{"formula": "Zr2FeCo", "sg": "No. 123", "xc": "r²SCAN", "real part of the dielectric function at 633 nm": 6.2, "imaginary part of the dielectric function at 633 nm": 23}
{"formula": "MnInO3", "sg": "P63/mmc", "xc": "r²SCAN+U", "remark": "without LO-TO splitting", "ω_max(Γ) [cm⁻¹]": 721, "expt.": "MnInO3 (hexagonal ferroelectric P6_3cm, P63cm): highest zone-centre phonon = 680 cm⁻¹ (10 K, polarised Raman spectroscopy)"}
{"formula": "Ga0.867Mo0.133As", "sg": "F-43m", "case": "random alloy", "xc": "r²SCAN", "average sphere-integrated spin moment magnitude per Mo atom [μB]": 1.80}
{"formula": "PuTe2", "sg": "No. 129", "xc": "GGA-PBEsol", "current-weighted MFP at room temperature [nm]": 8.0, "spin polarisation of the current towards the majority spin [%]": -78}
{"formula": "HoPtF7", "sg": "No. 14", "xc": "r²SCAN", "me* [m₀]": 5.20}
{"formula": "La3Pd7Au2", "sg": "No. 166", "xc": "r²SCAN", "closest Pd–Pd contact distance [angstrom]": 2.73, "shortest Pd–Au bond length [angstrom]": 2.79, "shortest La–Pd bond length [angstrom]": 3.11, "shortest La–Au bond length [angstrom]": 3.18}
{"formula": "LiTl2AlCl6", "sg": "Fm-3m", "xc": "r²SCAN shifted to the HSE06 gap", "direct absorption onset at α = 10 μm⁻¹ [eV]": 5.74, "direct-transition absorption coefficient α(589 nm) [per μm]": 0.00, "ideal solar cell efficiency η (thickness L = 0.5 μm, direct absorption) [%]": 0.0}
{"formula": "monoclinic ZrO2", "sg": "No. 14", "case": "scandium at the zirconium position next to nitrogen at the oxygen position", "xc": "r²SCAN", "remark": "the host may rearrange around N_O–Sc_Zr(+3)", "E(+3/+2) - E_VBM [eV]": 0.84}
{"formula": "N2H4·H2O", "sg": "No. 152", "xc": "HSE", "theoretical band-gap energy [eV]": 6.40}
{"formula": "diamond-cubic Ge", "case": "phosphorus substitutional", "xc": "HSE", "total magnetic moment in charge state +1 [μB]": 0}
{"formula": "BSe", "case": "two-dimensional structure, 2L, θ = 180°, Se atop Se", "xc": "HSE06+D3", "theoretical band-gap energy [eV]": 3.42}
{"formula": "NaAgGa2O4", "sg": "No. 82", "xc": "r²SCAN", "shortest Ga–O bond length [angstrom]": 1.84, "shortest Na–O bond length [angstrom]": 2.33, "shortest Ag–O bond length [angstrom]": 2.37}
{"formula": "Mg2Co2In", "sg": "No. 71", "xc": "r²SCAN", "shear modulus μ [GPa]": 21.1, "tensile modulus [GPa]": 58.1, "Poisson coefficient": 0.37, "density [g cm⁻³]": 5.52, "bulk modulus under hydrostatic loading [GPa]": 73.9, "universal elastic anisotropy (AU)": 17}
{"formula": "wurtzite-stannite Ag2ZnGeS4", "xc": "r²SCAN", "ratio of bulk modulus to shear modulus": 3.22, "compressional wave velocity [km/s]": 4.41, "S-wave velocity VS [km/s]": 2.07, "average sound speed v_avg [km/s]": 2.33, "Debye characteristic temperature [K]": 249, "minimum lattice thermal conductivity [W/m-K]": 0.62}
{"formula": "Rb2PmPuTe4", "sg": "No. 10", "xc": "r²SCAN+rVV10", "remark": "4f levels left out", "theoretical minimum vertical gap between the valence and conduction bands [eV]": 0.89, "theoretical band gap in the presence of spin-orbit coupling [eV]": 0.65}
{"formula": "C2H6N3O4PS", "sg": "No. 9", "xc": "r²SCAN+rVV10", "shortest H–N bond length [angstrom]": 1.01, "shortest H–O bond length [angstrom]": 1.02, "shortest C–H bond length [angstrom]": 1.09, "shortest C–N bond length [angstrom]": 1.29, "shortest P–O bond length [angstrom]": 1.51, "shortest C–S bond length [angstrom]": 1.74}
{"formula": "TiPo", "sg": "P63/mmc", "xc": "r²SCAN", "mean Bader effective charge QB of Ti [e]": 1.17, "mean Bader effective charge QB of Po [e]": -1.17}
{"formula": "MgZrAg", "sg": "No. 129", "xc": "r²SCAN", "shear modulus μ [GPa]": 42.1, "tensile modulus [GPa]": 106, "Poisson coefficient": 0.26, "density [g cm⁻³]": 6.06, "bulk modulus under hydrostatic loading [GPa]": 73.6, "universal elastic anisotropy (AU)": 0.97}
{"formula": "USb2", "sg": "No. 129", "xc": "r²SCAN+rVV10", "occupation n_6d per U atom": 2.8, "occupation n_5f per U atom": 3.0, "centre of gravity of the occupied U 5f states with respect to the Fermi energy [eV]": -0.76, "occupation n_5s per Sb atom": 1.5, "centre of gravity of the occupied Sb 5s states with respect to the Fermi energy [eV]": -9.13, "occupation n_5p per Sb atom": 3.2}
{"formula": "Sc2RhAl", "sg": "No. 123", "xc": "r²SCAN", "R at λ = 450 nm [%]": 50, "R at λ = 550 nm [%]": 53, "R at λ = 633 nm [%]": 53, "R at λ = 650 nm [%]": 53}
{"formula": "Sr12Ag6In", "sg": "Im-3", "xc": "r²SCAN", "400–700 nm absorption cross section per volume of a sphere in water in the small-particle limit [μm²/μm³]": 39, "700–1350 nm absorption cross section per volume of a sphere in water in the small-particle limit [μm²/μm³]": 8.5}
{"formula": "bixbyite In2O3", "case": "vacant indium site next to zirconium at the indium position", "xc": "r²SCAN", "metastable E(0/-1) - E_VBM [eV]": 1.01, "metastable E(-1/-2) - E_VBM [eV]": 0.83}
{"formula": "LaIn2AuO6", "sg": "P-1", "xc": "r²SCAN", "remark": "doubtful", "me* [m₀]": 1.49}
{"formula": "LaRuZn11", "sg": "C2/m", "xc": "r²SCAN", "R at λ = 450 nm [%]": 60, "R at λ = 550 nm [%]": 58, "R at λ = 633 nm [%]": 58, "R at λ = 650 nm [%]": 58}